Calculated properties

[r²SCAN] MgHfPd2 in Cmmm: atomic volume = 17 A^3/atom
[r²SCAN] V6WRh in Cmmm: ε2 at 3 eV excluding the intraband (Drude) term = 24, ε2 at 5 eV excluding the intraband (Drude) term = 12
[r2SCAN+rVV10] Fr2KGaCl6 in Fm-3m: energy above the convex hull = 10 meV per atom, theoretical density = 4.21 g/cm3, ΔHf (incl. SOC) = -1.996 eV per atom
[r2SCAN+rVV10] Yb(O2)F2 in C2/m: mean Bader charge on ytterbium atoms = 2.21 e, mean Bader charge on oxygen atoms = -0.31 e, mean Bader charge on fluorine atoms = -0.80 e
[HSE06+BSE] C2BrNO in P-1, at 3 GPa: binding energy of the lowest zero-momentum exciton = 2.584 eV, E_opt (first bright exciton) = 2.819 eV
[MACE-MPA-0 (machine-learned potential)] Sm2Au2In in Cmmm: modulus of rigidity (Hill average) = 28.33 GPa, modulus of elasticity (Hill average) = 74.02 GPa, Voigt-Reuss-Hill Poisson ratio ν_VRH = 0.306, vL (polycrystal) = 3.081 km s⁻¹, polycrystalline transverse sound velocity = 1.628 km s⁻¹, Debye temperature from elastic constants = 184.9 K
[r2SCAN+rVV10] cubic SrZrO3(110) deposited on SiS2(010): separation work = 0.29 J m⁻², shortest interatomic distance across the interface = 2.94 Å, interfacial dipole energy = 0.50 eV
[r2SCAN+rVV10] CaF2(111) deposited on trigonal La2O3(0001): separation work = 1.46 J m⁻², shortest interatomic distance across the interface = 2.43 Å, interfacial dipole energy = 0.60 eV
[MVS] low cristobalite (SiO2): electron effective mass m* = 0.55 m₀; vs observed: SiO2 (amorphous): electron mass = 0.5 m_e (film, tunnelling effective mass, thermally grown thin oxide, Fowler-Nordheim tunnelling)
[PBEsol] MgBe2Zn2S5 in R3m: calculated min. direct gap = 2.751 eV
[HSE06] Mg2SiO4 in P-3m1, Si_{i} defect (remark: further charges may be stable): (4+/2+) CTL above the VBM = 3.10 eV, (4+/2+) CTL below the CBM = 3.56 eV, (2+/+) CTL above the VBM = 4.70 eV, (2+/+) CTL below the CBM = 1.96 eV, (+/0) CTL above the VBM = 5.03 eV, (+/0) CTL below the CBM = 1.64 eV
[r2SCAN+rVV10] ordered Sr0.2Ca0.8Se(010) in C2/m, top layer SrCa4Se5, then SrCa4Se5: surface energy σ = 1.0 J m⁻²
[PBEsol] Al5N2P2Sb in R3m, +2.25% [11-20] uniaxial strain: lowest ω_opt(Γ) (< 0 if imaginary) = 42.49 cm^-1
[r²SCAN] TiPtZn2 in P21/m: plasma frequency = 3.59 eV, rms electron group velocity at EF = 4.33 ×10⁵ m/s, resistivity–mean free path product (ρλ) = 18.2 ×10⁻¹⁶ Ω m², lowest plasma frequency ωp = 3.00 eV, maximum plasma frequency = 4.12 eV, figure of merit ρλ along the optimal transport axis = 15.1 ×10⁻¹⁶ Ω m²
[r²SCAN] ScAuAl2 in P4/mmm: ρλ along the worst axis = 12.5 ×10⁻¹⁶ Ω m²
[r²SCAN] La2MnZnAs2O2 in P-4m2: bulk modulus B = 75 GPa
[revPBE] cubic NbN: lattice constant a = 4.436 Å; vs observed: a = 4.42 Å (rock salt)
[HSE06] MoO3 in P4/ncc: atomic volume = 14 A^3/atom; vs observed: MoO3 (Pnma): volume = 12.69 Å³/atom (diffraction)
[G0W0@r2SCAN] BaCa2I6 in P-31m: calculated electronic energy gap Eg in the G0W0 approximation = 6.29 eV
[r²SCAN] CsIO3 in Pmn21: conduction-band Fröhlich electron–phonon coupling constant = 3.08, electron polaron binding energy Ep = 93 meV, polaron mass for electrons = 1.3 m₀, Frohlich coupling strength for holes = 3.73, binding energy of the hole polaron = 114 meV, polaronic hole mass = 2.3 m₀
[r²SCAN] Hf3V8Sn in P3m1: Bader volume averaged over Hf sites = 16.2 Å3, Bader volume averaged over V sites = 15.5 Å3, Bader volume averaged over Sn sites = 24.6 Å3
[r2SCAN+rVV10 shifted to the HSE06 gap] GeH3SBr3 in Pc: calculated absorption onset energy minus bandgap = 0.09 eV, energy at which direct absorption first reaches 10 per micrometre = 2.78 eV, direct-transition absorption coefficient α(589 nm) = 2.0 per μm, limiting efficiency of a 0.5-micrometre-thick solar cell based on the direct absorption spectrum = 22.0 %
[r²SCAN] CaLaAu3 in Cmcm: number of 5d electrons per lanthanum atom in filled states = 2.1, centre of gravity of the occupied La 5d states with respect to the Fermi energy = -2.79 eV, number of 4f electrons per lanthanum atom in filled states = 0.2, centre of gravity of the occupied La 4f states with respect to the Fermi energy = -2.38 eV, number of 5d electrons per gold atom in filled states = 9.7, centre of gravity of the occupied Au 5d states with respect to the Fermi energy = -4.75 eV
[r²SCAN] Pt6InGe in P4/mmm: first-neighbor distance r(Pt–Ge) = 2.76 Å, first-neighbor distance r(Pt–Pt) = 2.76 Å, first-neighbor distance r(Pt–In) = 2.81 Å